Computed values

Zn8Se7S (No. 216), n-type conduction | r2SCAN+SOC | highest power factor over relaxation time (300 K): 1.5 ×10¹⁰ W/(m K² s) | highest power factor over relaxation time (600 K): 4.0 ×10¹⁰ W/(m K² s) | highest power factor over relaxation time (900 K): 7.2 ×10¹⁰ W/(m K² s)
BaMgBiSb (No. 139) | r2SCAN+rVV10 | unscreened plasma energy of free electrons: 3.24 eV | least unscreened plasma energy over polarisations: 0.17 eV | lowest plasmon: 1.67 eV | width of clear window above plasmon: 0.00 eV | sunlight absorbed by an opaque piece: 56 % | daylight through a 10 nm film: 57 %
Mn2FeTaO6 (No. 146) | r2SCAN+U | energy above hull: 29 meV/atom | density: 6.59 g/cm³ | formation energy with spin-orbit coupling: -2.369 eV/atom
MnCoNiCd (No. 216) | PBEsol | bulk modulus: 160 GPa
Ag2PoAt (No. 2) | r2SCAN+rVV10 | electrons per atom (filled shells, Ag 4d): 9.9 | band centre from the Fermi level (filled shells, Ag 4d): -4.35 eV | electrons per atom (filled shells, Po 6p): 4.4 | band centre from the Fermi level (filled shells, Po 6p): -3.07 eV | electrons per atom (filled shells, At 6p): 5.4 | band centre from the Fermi level (filled shells, At 6p): -2.91 eV
double perovskite Ba2ScNbO6 (Fm-3m) | r2SCAN | formation energy: -3.4 eV per atom
GdPt (No. 62) | HSEsol | formation energy: -1.3 eV per atom [measured: formation enthalpy -218.6 kJ/mol (powder, direct synthesis calorimetry)]
Ba4SeS3 (No. 65), lanthanum at the barium position, on the 4g position, fractional coordinates 0.24, 0, 0 | r2SCAN+rVV10 with HSE06 band edges (remark: further charges may be stable) | transition level above valence band (+1/0): 2.96 eV | transition level below conduction band (+1/0): 0.04 eV
AgAlSiS4 (No. 82) | r2SCAN | mean electron effective mass: 0.36 electron masses
CsSnBi (C2221), temperature: 300 | r2SCAN | lattice thermal conductivity along c at 300 K by the Boltzmann equation in r2SCAN: 0.25 W/(m K)
monolayer ZrNCl on Sb(0001) | r2SCAN+rVV10 | unrelaxed work of separation: 0.198 J/m² | spacing: 3.519 Å | work function of the contact: 4.333 eV | change of vacuum level on adding the sheet: 0.429 eV
Co–Ni–Hf metallic glass (63 at.% Co, 23 at.% Ni and 14 at.% Hf) | r2SCAN (remark: a learned potential made the glass; some cells are partly ordered) | density: 10.3 g/cm³
SrTa2Ir2 (No. 139) | r2SCAN | formation energy: -0.5 eV per atom
stannite copper manganese tin selenide | r2SCAN | hole mass (in the ab plane): 1.1 m_e | hole mass (along c): 0.91 m_e
MgAl2TiO6 (No. 146), temperature: 300, grain: 20 | Boltzmann equation in PET-MAD, on a structure that the potential relaxed and DFT didn't | mean lattice thermal conductivity at 300 K by the Boltzmann equation in a learned potential: 12.67 W/(m K) | lattice thermal conductivity in its best direction at 300 K by the Boltzmann equation in a learned potential: 13.31 W/(m K) | lattice thermal conductivity in its worst direction at 300 K by the Boltzmann equation in a learned potential: 11.40 W/(m K) | ratio of the best direction's lattice thermal conductivity to the worst's at 300 K by the Boltzmann equation in a learned potential: 1.17 | mean lattice thermal conductivity with one isotope of each element at 300 K by the Boltzmann equation in a learned potential: 12.76 W/(m K) | mean width of the phonons, as a share of their frequency, at 300 K by the Boltzmann equation in a learned potential: 1.37 %
Sr2Pt4In3Ge (P-4m2) | r2SCAN | calculated band gap: 0.0 eV
LiTlCl2 (Cmcm), +3% biaxial strain in the (010) plane, other dimensions held | r2SCAN | mean distance to the nearest neighbour: 2.625 Å | shortest distance from Tl to its first shell of neighbours: 3.303 Å | longest distance from Tl to its first shell of neighbours: 3.337 Å
NaAlAsH (No. 186) | rSCAN | calculated smallest direct gap: 3.099 eV
Ga4BAs5 (I-4m2), -1% uniaxial strain along [100] | HSE06 | lowest optical phonon at the zone centre (negative if imaginary): 64.62 cm⁻¹
Rb3AuSe2 (No. 167) | HSE06 | calculated band gap: 3.0 eV
Y4Rh3Zn (No. 47) | r2SCAN | states at the Fermi level: 0.47 per eV per atom
ScMg2In (No. 63) | r2SCAN | colour CIELAB (L*): 80 | colour CIELAB (a*): 0.00 | colour CIELAB (b*): 5 | colour CIELAB (C*): 5
Ta5GaSi2 (No. 140) | r2SCAN | resistivity times mean free path along worst axis: 36.4 ×10⁻¹⁶ Ω m²
Sr3OsN3 (No. 63) | r2SCAN | sizes of spin moments (with spin-orbit coupling, Os): 0.27 μB
NiSi2P3 (No. 44) | WC | volume: 17 Å³ per atom
FeNbO4 (C2/m), (010) surface, ending in FeNbO4 over FeNbO4, from the bulk band edges | r2SCAN+U | surface electron affinity: 4.3 eV
InAlSnO4 (No. 12) | r2SCAN+rVV10 | net magnetic moment: 0.0 μB per atom
Sb2Si3S6 (No. 2) | DD-RSH-CAM with spin-orbit coupling | calculated excess of the least direct gap over the band gap by DD-RSH-CAM: 0.16 eV
Sn2Pb3GeTe6 (No. 1) | r2SCAN | formation energy: -0.3 eV per atom
PdCr2Te6 (No. 162) | r2SCAN+rVV10 | states at Fermi level with spin-orbit coupling: 0.43 per eV per atom
NaBC6H3F5 (No. 4), hole-type charge carriers | r2SCAN+SOC | Seebeck coefficient at 600 K (doping 1e+18 per cm³): 794 μV/K | Seebeck coefficient at 600 K (doping 1e+19 per cm³): 596 μV/K | Seebeck coefficient at 600 K (doping 1e+20 per cm³): 397 μV/K | Seebeck coefficient at 600 K (doping 1e+21 per cm³): 199 μV/K
Hg2ZnS3 (No. 36), sulfur monovacancy, Wyckoff site 8b, x = 0.16, y = 0.18, z = 0.39, growth conditions minimizing the defect formation energy | r2SCAN with HSE06 band edges | formation energy with Fermi level at valence band top (charge +2): -0.48 eV | formation energy with Fermi level at valence band top (charge 0): 1.08 eV | formation energy with Fermi level at valence band top (charge -1): 3.13 eV | formation energy with Fermi level at valence band top (charge -2): 4.41 eV